Calculated properties

Sc<sub>4</sub>RhPd<sub>2</sub>Zn (space group R-3m) was studied in r²SCAN, where its formation energy equals -0.8 eV/atom.

Within HSE, gamma-MgH2 (space group Pbcn) is found to have an electronic permittivity of 3.75, a refractive index of 1.94, a birefringence of 0.024, a reflectance below the gap of 0.102 and an electronic polarisability of 3.38 Å³ per formula unit. In experiments on MgH2 (alpha, rutile type, P42/mnm), the refractive index is 1.95 (at 589.3 nm, in the basal plane, optical measurement).